Calculated properties

Compound & Symmetry & System & Theory & Result & experiment \\
\hline
SrN6 & Fddd & - & HSE06 & unit-cell parameter a 6.120 Å; lattice parameter b 11.58 Å; c lattice constant 12.03 Å; mass per unit volume 2.674 g/cm³; average nearest-neighbor distance 1.384 Å; shortest center-to-vertex distance in the Sr coordination polyhedron 2.705 Å & a = 6.12, b = 11.546, c = 11.826 Å (single crystal, single-crystal X-ray diffraction, on the paper's own axes), density 2.73 g/cm³ \\
La$_{2}$Pd$_{2}$Pt$_{4}$Si & I4/mmm, #139 & - & r²SCAN & Drude plasma energy ħΩ_p 3.23 eV; root-mean-square Fermi velocity 4.11 ×10⁵ m/s; ρλ 21.9 ×10⁻¹⁶ Ω m²; minimum plasma frequency 2.97 eV; largest principal value of ω$_{p}$ 3.36 eV; ρ$_{0λ}$ along the best axis 20.4 ×10⁻¹⁶ Ω m² & - \\
AgV$_{4}$Te$_{8}$ & F-43m, #216 & - & r2SCAN+rVV10 & stiffness coefficient c$_{11}$ 74.6 GPa; stiffness coefficient c$_{12}$ 40.4 GPa; stiffness coefficient c$_{44}$ 19.0 GPa & - \\
C$_{10}$H$_{12}$N$_{2}$O$_{2}$ & P-1, #2 & - & r2SCAN+rVV10 & ΔE(VB1–VB2) 0.05 eV & - \\
La$_{2}$CoC & Immm, #71 & - & r2SCAN+rVV10 & magnetic moment 0.00 μ_B/atom & - \\
Mg2Si5N8 & Cc & - & diffusion Monte Carlo on cohesion (with LDA's fixed nodes) & E$_{coh}$ (DMC) 5.62 eV atom⁻¹ & - \\
Nb$_{2}$WReSe$_{8}$ & Pmm2, #25 & Sb$_\text{Se}$ (site 3 of 4), substituted fraction x = 1/16 & PBEsol & average DOS within approximately ±0.4 eV of the Fermi level 0.459 states/eV per atom; net spin magnetization integrated over the cell 0.000 μB; maximum spin magnetic moment on a single atom 0.000 μB & - \\
MgFe$_{2}$Cr$_{3}$O$_{8}$ & R3m, #160 & - & DFT (HSE06) & HSE06 starting-point band gap for G0W0 2.08 eV & - \\